DFT results

strontium orthotellurate (P2_1/c); hybrid DFT (HSE06); mean atomic volume: 14.8 Å³/atom [observed: Sr3TeO6 (P-1): volume 14.36 Å³/atom (296 K, diffraction)]
NaLiV2Se3S (C2/m); r²SCAN+D3(BJ); mean atomic volume: 16.9 Å³/atom
MgSnSiO5 (Pnma); r²SCAN+rVV10; mean atomic volume: 12.3 Å³/atom
Fe2Ni (C2/m); DFT (r2SCAN); mean atomic volume: 11.5 Å³/atom
Rh5Pt2 (I4/mmm); DFT (r2SCAN); mean atomic volume: 14.2 Å³/atom
Y5P4Te (Immm); DFT (r2SCAN); mean atomic volume: 24.1 Å³/atom
Bi5TiNbWO15 (Cc); DFT (r2SCAN); mean atomic volume: 13.6 Å³/atom
B4O3N2 (Cm); r²SCAN+rVV10; mean atomic volume: 9.3 Å³/atom